Simulation summary

| Formula | Symmetry | Case | Method | Volume [Å³/atom] | experiment |
|---|---|---|---|---|---|
| PdF3 | R-3c, no. 167 | - | GGA-PBEsol | 13.3 | volume = 12.78 Å³/atom (diffraction) |
| Ba2NaO | I4/mcm, no. 140 | - | GGA-PBEsol | 42.3 | - |
| MnCs3Cl5 | I4/mcm, no. 140 | - | r2SCAN+U+rVV10 | 33.8 | - |
| Si2GeSn | Fmm2, no. 42 | uniaxially strained by -1.5% along [010] | PET-OMat-S (machine-learned potential) | 25.9 | - |
| Cs2Zn10P3Br13 | Cm | - | r2SCAN+rVV10 | 28.4 | - |
| rock-salt ScS | Fm-3m | at 7.5 GPa | LDA | 15.7 | ScS (Fm-3m) at ambient pressure: volume = 17.23 Å³/atom (diffraction) |
| TiMg3N3F | R3m, no. 160 | - | r²SCAN | 9.9 | - |
| rocksalt LaP | - | - | PET-OMAD-S (machine-learned potential) | 26.9 | volume = 27.34 Å³/atom (diffraction) |
| rocksalt BP | - | - | SevenNet-l3i5 (machine-learned potential) | 10.7 | BP (F-43m): volume = 11.68 Å³/atom (diffraction) |
| MoWTaAs3 | P3m1, no. 156 | - | r²SCAN | 16.5 | - |
| δ-SnAu | - | (11-20) in-plane biaxial strain of +2% | r²SCAN | 23.3 | unstrained SnAu (P63/mmc): volume = 22.35 Å³/atom (diffraction) |
| Dy5Pd2Al | I4/mcm | - | r²SCAN | 25.0 | - |
| ZnMgO2 | P3m1, no. 156 | (0001) in-plane biaxial strain of -1.5% | rigid-ion Morse (force field) | 11.7 | - |
| Tc2AcKO6 | P4/mmm, no. 123 | - | r2SCAN+rVV10 | 12.6 | - |
| SnGeO4 | P-3m1, no. 164 | - | r2SCAN+rVV10 | 12.0 | - |
| Al2GaAs3 | I-4m2, no. 119 | - | LDA | 22.4 | - |
| TiRu3Nb2 | P-3m1 | - | MACE-MPA-0 (machine-learned potential) | 15.6 | - |
| AuYGe | P63mc, no. 186 | - | PET-OMat-S (machine-learned potential) | 21.2 | volume = 20.52 Å³/atom (diffraction) |
| InLiSe2 | R-3m, no. 166 | - | GGA-PBEsol | 21.1 | - |
| zinc-blende InP | F-43m | - | rSCAN | 25.7 | volume = 25.27 Å³/atom (diffraction) |
| TiS | P4/nmm | - | GFN1-xTB (tight binding) | 15.9 | TiS (R-3m): volume = 14.86 Å³/atom (diffraction) |
| KN3 | C2/m | - | r²SCAN | 20.3 | KN3 (I4/mcm): volume = 16.62 Å³/atom (diffraction) |
| U2POTe2 | I4/mmm | - | r2SCAN+rVV10 | 22.3 | - |
| CaTeBrF | P2221, no. 17 | - | r2SCAN+rVV10 | 27.9 | - |
| CoScB2O6 | R32, no. 155 | - | r2SCAN+rVV10 | 8.8 | - |
| Bi3PdRh2Dy3 | P-62m, no. 189 | - | r²SCAN | 22.6 | - |
| Cr3Fe2O8 | C2/m, no. 12 | - | r2SCAN+U | 11.1 | - |
| Cu4Cs2ClF11 | P2/c, no. 13 | - | r²SCAN | 15.6 | - |
| Fe2NaO3 | C2/m, no. 12 | - | r2SCAN+U | 10.6 | Fe2NaO3 (P-3m1): volume = 10.42 Å³/atom (diffraction) |
| BiLa2H3 | I4/mcm, no. 140 | - | r2SCANh | 19.3 | - |
| α-alane (AlH3) | - | at 10 gigapascals | GGA-PBE | 6.9 | AlH3 (Pnnm) at ambient pressure: volume = 9.52 Å³/atom (293 K, diffraction) |
| Zn2Rh4Cs3As6 | I4/mmm, no. 139 | - | r2SCAN+rVV10 | 24.0 | - |